Computed values

We ran r2SCAN on Lu2O2Se in P-3m1 and found that its highest zone-centre vibration of the computed cell is 528.8 cm⁻¹.
We ran r2SCAN+D3(BJ) on InGa5Te3Se3 in Cm (-1% uniaxial strain along [010]) and found that its energy relative to the unstrained cell is 0.632 meV/atom and its uniaxial stress, positive in tension is -0.723 GPa.
When La at the Pb position (LaPb) in Pb2(SO4)F2 in C2/c is calculated with r2SCAN with HSE06 band edges (remark: further charges may be stable), the unpaired electrons (charge +1) is 0.00 and the unpaired electrons (charge 0) is 1.
When Bi2Co2O5 in Pc is calculated with r2SCAN+U+rVV10, the volume is 15 Å³ per atom.
We ran r2SCAN+rVV10 on FrAg3O2 in P-3m1 and found that its energy of formation is -0.4 eV per atom.
We ran r2SCAN on NaInSi2O6 pyroxene and found that its energy above hull is 0.0 meV/atom, its cohesive energy is 5.62 eV/atom and its density is 4.13 g/cm³. When it is measured, the density is 4.13 g/cm³ (pyroxene, calculated from X-ray cell).
We ran r2SCAN with HSE06 band edges on Fe at the Ca position (FeCa) in SrCa5O6 in C2/m (site 4h at 0 0.17 0.5) and found that its zero phonon line (hole capture at charge 0) is 2.67 eV, its relaxation energy (hole capture at charge 0) is 1.10 eV, its mean phonon energy (hole capture at charge 0) is 47 meV, its lower bound on the Huang Rhys factor (hole capture at charge 0) is 23.4 and its emission peak if radiative (hole capture at charge 0) is 1.57 eV.
When In vacancy in delafossite CuInO2 in R-3m is calculated with r2SCAN with HSE06 band edges (remark: further charges may be stable), the unpaired electrons (charge -2) is 1 and the unpaired electrons (charge -3) is 0.00.
We ran r2SCAN+U+rVV10 on Rb2CuVCl6 in P-3m1 and found that its mean Bader basin volume (Rb) is 27.1 Å³, its mean Bader basin volume (Cu) is 11.3 Å³, its mean Bader basin volume (V) is 9.3 Å³ and its mean Bader basin volume (Cl) is 28.1 Å³.
We ran r2SCAN+rVV10 on C30H44N2O4 in P-1 and found that its energy above hull is 132 meV/atom, its cohesive energy is 4.62 eV/atom and its density is 1.28 g/cm³.
We ran r2SCAN+U on V4SiO10 in P42/m and found that its calculated band gap is 0.8 eV.
When L12 NbRh3 is calculated with r2SCAN+rVV10, the volume is 14 Å³ per atom. In the lab, it shows a volume of 14.43 Å³/atom (diffraction).
When Ag2ClF in Cmce is calculated with r2SCAN + SOC, the valence spin splitting is 0.00 meV, the valence spin splitting coefficient α is 0.00 eV Å, the conduction spin splitting is 0.00 meV and the conduction spin splitting coefficient α is 0.00 eV Å.
When mobile electrons in BaSr3Ti4O12 in I4mm is calculated with HSE06 + SOC, the Seebeck coefficient at 900 K (doping 1e+18 per cm³) is -694 μV/K, the Seebeck coefficient at 900 K (doping 1e+19 per cm³) is -497 μV/K, the Seebeck coefficient at 900 K (doping 1e+20 per cm³) is -306 μV/K and the Seebeck coefficient at 900 K (doping 1e+21 per cm³) is -152 μV/K.
When free holes in Mg2(BO3)F in Pnma is calculated with HSE06 + SOC (remark: The holes are so heavy that they may hop rather than move in bands, which the calculation assumes), the Seebeck coefficient at 600 K (doping 1e+18 per cm³) is 849 μV/K, the Seebeck coefficient at 600 K (doping 1e+19 per cm³) is 650 μV/K, the Seebeck coefficient at 600 K (doping 1e+20 per cm³) is 452 μV/K and the Seebeck coefficient at 600 K (doping 1e+21 per cm³) is 250 μV/K.
We ran r2SCAN+rVV10 on Rb5PdAs2 in P63/mmc and found that its plasma frequency is 0.48 eV, its rms Fermi velocity is 1.20 ×10⁵ m/s, its resistivity times mean free path is 267 ×10⁻¹⁶ Ω m², its lowest plasma frequency is 0.18 eV, its highest plasma frequency is 0.58 eV and its resistivity times mean free path along best axis is 188 ×10⁻¹⁶ Ω m².